Computed values

- ScFeRh14 in #123: r²SCAN distance to the convex hull 45 meV/atom, cohesive energy per atom 5.47 eV/atom, total density of states (TDOS) at EF 1.08 per eV per atom, band-structure Sommerfeld coefficient γ_band 40.6 mJ/(mol K²), ρ 11.48 g/cm³
- Tm3Pt2Ga9 in Immm: r²SCAN (remark: 4f levels left out) distance to the convex hull 21 meV/atom, total density of states (TDOS) at EF 0.27 per eV per atom, band-structure Sommerfeld coefficient γ_band 8.8 mJ/(mol K²), ρ 10.14 g/cm³, E_form (SOC) -0.727 eV/atom
- Ge3SeS2 in #11: r²SCAN+rVV10 heat capacity at 50 K and constant volume 52.8 J/(mol K), heat capacity at 100 K and constant volume 98.4 J/(mol K), heat capacity at 200 K and constant volume 132.0 J/(mol K), heat capacity at 298 K and constant volume 141.0 J/(mol K), heat capacity at 600 K and constant volume 147.6 J/(mol K), heat capacity at 1000 K and constant volume 148.8 J/(mol K)
- SrZn5 in #191: r²SCAN, harmonic, at constant volume harmonic heat capacity at 298 K by r2SCAN 145.2 J/(mol K)
- Zr3NbCN3 in Amm2: PBEsol+DMFT linear specific heat coefficient γ 6.176 mJ/(mol K²)
- Y4NiIn in #216: r²SCAN distance to the convex hull 13 meV/atom, cohesive energy per atom 4.31 eV/atom, total density of states (TDOS) at EF 0.99 per eV per atom, band-structure Sommerfeld coefficient γ_band 14.04 mJ/(mol K²), ρ 5.58 g/cm³
- Nb3V4Sn2 in #164: r²SCAN distance to the convex hull 29 meV/atom, cohesive energy per atom 5.08 eV/atom, total density of states (TDOS) at EF 0.43 per eV per atom, band-structure Sommerfeld coefficient γ_band 9.18 mJ/(mol K²), ρ 7.87 g/cm³, E_form (SOC) -0.139 eV/atom
- MoIr in #187: PBEsol+DMFT linear specific heat coefficient γ 3.888 mJ/(mol K²)
- SrIrGaSn in #160: r²SCAN distance to the convex hull 89 meV/atom, cohesive energy per atom 4.32 eV/atom, total density of states (TDOS) at EF 0.63 per eV per atom, band-structure Sommerfeld coefficient γ_band 5.92 mJ/(mol K²), ρ 8.06 g/cm³, E_form (SOC) -0.562 eV/atom
- PrPd2Ga in Pnma: r²SCAN distance to the convex hull 0.0 meV/atom, total density of states (TDOS) at EF 0.46 per eV per atom, band-structure Sommerfeld coefficient γ_band 4.36 mJ/(mol K²), ρ 9.05 g/cm³
- Ga3P2Sb in #44: r²SCAN lowest optical phonon frequency at Γ (imaginary shown as negative) 71.78 1/cm, mean coefficient of linear thermal expansion at T = 300 K 5.810 ppm/°C, Grüneisen γ(300 K) 0.785, Cp (300 K) 135.60 J/(mol K), S at 298.15 K 177.90 J/(mol K)
- YZnSi in P-6m2: r²SCAN distance to the convex hull 0.0 meV/atom, cohesive energy per atom 4.14 eV/atom, total density of states (TDOS) at EF 0.39 per eV per atom, band-structure Sommerfeld coefficient γ_band 2.73 mJ/(mol K²), ρ 5.15 g/cm³
- CrNi15Al4 in P4/mmm: r²SCAN distance to the convex hull 2 meV/atom, cohesive energy per atom 4.72 eV/atom, total density of states (TDOS) at EF 0.63 per eV per atom, band-structure Sommerfeld coefficient γ_band 29.4 mJ/(mol K²), ρ 7.90 g/cm³
- RuIr2Co in #8: PBEsol+DMFT linear specific heat coefficient γ 20.696 mJ/(mol K²)
- YAuZn2Al in Imm2: r²SCAN distance to the convex hull 39 meV/atom, cohesive energy per atom 3.37 eV/atom, total density of states (TDOS) at EF 0.44 per eV per atom, band-structure Sommerfeld coefficient γ_band 5.20 mJ/(mol K²), ρ 7.87 g/cm³, E_form (SOC) -0.573 eV/atom
- Tc2Br8F in #2: r²SCAN+rVV10 distance to the convex hull 55 meV/atom, cohesive energy per atom 3.03 eV/atom, total density of states (TDOS) at EF 0.44 per eV per atom, band-structure Sommerfeld coefficient γ_band 11.3 mJ/(mol K²), ρ 4.56 g/cm³
- Mg2CoCr3S8 in #166: r²SCAN heat capacity at 50 K and constant volume 36 J/(mol K), heat capacity at 100 K and constant volume 134 J/(mol K), heat capacity at 200 K and constant volume 259 J/(mol K), heat capacity at 298 K and constant volume 304 J/(mol K), heat capacity at 600 K and constant volume 337 J/(mol K), heat capacity at 1000 K and constant volume 344 J/(mol K)
- rocksalt ScSb in #225: r²SCAN+rVV10 distance to the convex hull 0.0 meV/atom, cohesive energy per atom 4.64 eV/atom, total density of states (TDOS) at EF 0.15 per eV per atom, band-structure Sommerfeld coefficient γ_band 0.68 mJ/(mol K²), ρ 5.50 g/cm³, E_form (SOC) -1.132 eV/atom; vs lab value: cohesive energy = 774 kJ/mol (heats of formation), formation enthalpy = -224 kJ/mol, or -1.161 eV/atom (298 K, direct synthesis calorimetry)
- Mn2AlCr3Se8 in #166: r²SCAN heat capacity at 50 K and constant volume 87 J/(mol K), heat capacity at 100 K and constant volume 209 J/(mol K), heat capacity at 200 K and constant volume 301 J/(mol K), heat capacity at 298 K and constant volume 326 J/(mol K), heat capacity at 600 K and constant volume 343 J/(mol K), heat capacity at 1000 K and constant volume 347 J/(mol K)
- ordered MgSn0.5Ge0.5O3 in #146: PET-OMAD-S (machine-learned potential) mean coefficient of linear thermal expansion at T = 300 K 8.398 ppm/°C, Grüneisen γ(300 K) 1.337, Cp (300 K) 93.60 J/(mol K), S at 298.15 K 78.65 J/(mol K)
- MgCrN2 in #33: r²SCAN distance to the convex hull 55 meV/atom, cohesive energy per atom 4.51 eV/atom, total density of states (TDOS) at EF 0.11 per eV per atom, band-structure Sommerfeld coefficient γ_band 1.00 mJ/(mol K²), ρ 3.72 g/cm³
- SrAg4P2 in R-3m: r²SCAN distance to the convex hull 76 meV/atom, cohesive energy per atom 3.20 eV/atom, total density of states (TDOS) at EF 0.07 per eV per atom, band-structure Sommerfeld coefficient γ_band 1.12 mJ/(mol K²), ρ 6.94 g/cm³
- CsAcNb2O7 in #123: r²SCAN, harmonic upper-to-lower edge frequency ratio of the lowest phonon band gap (r2SCAN, 1 if no gap) 1.03, r2SCAN-calculated energy of zero-point motion 57.7 meV/atom, phonon entropy at 298 K calculated with r2SCAN 283 J/(mol K)
- Sc2Si in Pnma: PBEsol, quasi-harmonic to first order, at constant pressure, with the electrons' part, if any (remark: relaxed again to an a axis 16% shorter than its try's) constant-pressure heat capacity at 300 K calculated with PBEsol 70.5 J/(mol K)
- Hf0.52Y0.48O1.76 glass: r²SCAN+rVV10 (remark: a learned potential made the glass) phonon entropy at 300 K 2.53 k_B per atom, zero-point energy 63.3 meV/atom
- V4CN3 in Pmm2: PBEsol+DMFT linear specific heat coefficient γ 16.408 mJ/(mol K²)
- ScAsS3 in #62: r²SCAN+rVV10 50 K vibrational entropy 15.0 J/(mol K), 100 K vibrational entropy 44.0 J/(mol K), 200 K vibrational entropy 101.0 J/(mol K), 298 K vibrational entropy 143.5 J/(mol K), 600 K vibrational entropy 226.0 J/(mol K), 1000 K vibrational entropy 288.5 J/(mol K)
- Yb3Ni in #62: r²SCAN distance to the convex hull 0.0 meV/atom, cohesive energy per atom 2.86 eV/atom, total density of states (TDOS) at EF 0.89 per eV per atom, band-structure Sommerfeld coefficient γ_band 8.36 mJ/(mol K²), ρ 9.21 g/cm³, E_form (SOC) -0.202 eV/atom
- Hf2Ni3Si4 in Cmce: r²SCAN distance to the convex hull 0.0 meV/atom, cohesive energy per atom 5.80 eV/atom, total density of states (TDOS) at EF 0.33 per eV per atom, band-structure Sommerfeld coefficient γ_band 7.02 mJ/(mol K²), ρ 8.98 g/cm³, E_form (SOC) -0.756 eV/atom
- NbGaSi in #63: r²SCAN, harmonic, at constant volume harmonic heat capacity at 298 K by r2SCAN 66.6 J/(mol K)
- ordered Pt3In0.5Al0.5 in #123: r²SCAN distance to the convex hull 9 meV/atom, cohesive energy per atom 5.59 eV/atom, total density of states (TDOS) at EF 0.76 per eV per atom, band-structure Sommerfeld coefficient γ_band 7.16 mJ/(mol K²), ρ 17.63 g/cm³, E_form (SOC) -0.550 eV/atom
- Mg2RhPd in #123: r²SCAN distance to the convex hull 0.0 meV/atom, cohesive energy per atom 3.87 eV/atom, total density of states (TDOS) at EF 0.25 per eV per atom, band-structure Sommerfeld coefficient γ_band 2.32 mJ/(mol K²), ρ 7.07 g/cm³